Within PBEsol ΔSCF, scaled to measurement, Cs₂LuYSi₂S₈ in C2, No. 5 is found to have an estimated lowest 4f→5d absorption energy of Ce³⁺ of 2.85 eV.

Within PBEsol ΔSCF, scaled to measurement, Na2BaSi2O6 in P21 is found to have an estimated lowest 4f→5d absorption energy of Ce³⁺ of 3.84 eV.